Simulation summary

Formula, Space group, Case, Theory, Remark, Result, measured
monoclinic mercury(I) azide, "P21/c, no. 14", -, HSE06+D3, -, a-axis length 3.761 Å; c-axis length 6.273 Å; theoretical density 5.836 g/cm3; mean nearest-neighbour distance 1.416 Å; conventional unit cell angle β 111.0 degrees, "a = 3.579 Å (diffraction, on the paper's own axes)"
tetragonal Hf2FeRu, "P4/mmm, no. 123", -, DFT (r2SCAN), -, lightness in the CIE L*a*b* color space 75; CIELAB a* 0.00; colour coordinate b* -1; C* 1, -
orthorhombic Ca3Al2N4, "Pnnm, no. 58", -, DFT (r2SCAN), -, "hole effective mass along the c axis 0.49 m₀; hole mass along the a-axis 2.2 m₀; b-axis hole mass m_h,b 13 m₀", -
Ca2SiB2O7, P-421m, "B on Si's site, in the growth that favours it most", r²SCAN with HSE06 band edges, further charges may be stable, formation energy with the Fermi level at midgap -0.52 eV, -